Computed values

Formula & Symmetry & System & Method & Remark & Result & experiment \\
\hline
Cu$_{2}$GaMn & Fm$\bar{3}$m, No. 225 & - & WC & - & density of states within about 0.2 eV of the Fermi level 0.335 states/eV per atom; mean Fermi velocity 7.469 10⁵ m/s; spin polarisation near the Fermi level 0.30 %; largest spin moment on one atom 3.430 μB & - \\
GdLi$_{3}$P$_{2}$ & P$\bar{3}$m1, No. 164 & - & r²SCAN & - & vibrational free energy (50 K) 50 meV/atom; vibrational free energy (100 K) 48 meV/atom; vibrational free energy (200 K) 37 meV/atom; vibrational free energy (298 K) 17 meV/atom; vibrational free energy (600 K) -85 meV/atom; vibrational free energy (1000 K) -276 meV/atom & - \\
In$_{3}$Se$_{4}$ & R$\bar{3}$m, No. 166 & - & r2SCAN+rVV10 & - & formation energy -0.63 eV per atom & - \\
AuMgNaTe$_{2}$ & P2/c, No. 13 & - & r2SCAN+rVV10 & - & electrons per atom (filled shells, Au 5d) 9.8; band centre from the valence band top (filled shells, Au 5d) -3.81 eV; electrons per atom (filled shells, Te 5s) 1.9; band centre from the valence band top (filled shells, Te 5s) -10.86 eV; electrons per atom (filled shells, Te 5p) 5.0; band centre from the valence band top (filled shells, Te 5p) -2.12 eV & - \\
O$_{4}$Sn$_{2}$Ti & P4$_{2}$/mbc, No. 135 & substitutional Fe on the Ti site, on 1 of 4 sublattice sites & r2SCAN+rVV10 & doubtful: the moment doesn't fit the electron count, so bands are partly filled on this k-mesh & net spin moment of the cell 4.584 μB; largest spin moment on one atom 4.011 μB & - \\
Al$_{2}$GeS & I$\bar{4}$2d, No. 122 & at 4 GPa & AM05 & - & volume 20.7 Å³ per atom & - \\
Ga$_{2}$MgPt$_{2}$Zn$_{2}$ & R$\bar{3}$m, No. 166 & - & r²SCAN & - & wavelength (dip in reflectance) 460 nm; reflectance (dip in reflectance) 43 % & - \\
WS$_{2}$ monolayer on a NbN(100) electrode & - & - & r2SCAN+rVV10 & - & unrelaxed work of separation 1.012 J/m²; spacing 2.816 Å; work function of the contact 3.205 eV; change of vacuum level on adding the sheet 0.902 eV & - \\
F$_{6}$GaMo & R$\bar{3}$, No. 148 & - & r2SCAN+U & - & bulk modulus 34 GPa & - \\
CoCuPtS$_{4}$ & Imma, No. 74 & positive charge carriers (holes) & HSE06+SOC & - & Seebeck coefficient at 600 K (doping 1e+18 per cm³) 698 μV/K; Seebeck coefficient at 600 K (doping 1e+19 per cm³) 501 μV/K; Seebeck coefficient at 600 K (doping 1e+20 per cm³) 311 μV/K; Seebeck coefficient at 600 K (doping 1e+21 per cm³) 153 μV/K & - \\
SrHAsO$_{4}$·H$_{2}$O & Pbca, No. 61 & - & r²SCAN & - & volume 11.2 Å³ per atom & volume 11.31 Å³/atom (diffraction) \\
C$_{6}$H$_{16}$Cl$_{2}$N$_{2}$O$_{3}$ & P2$_{1}$, No. 4 & - & HSE06 & - & theoretical band gap 6.41 eV & - \\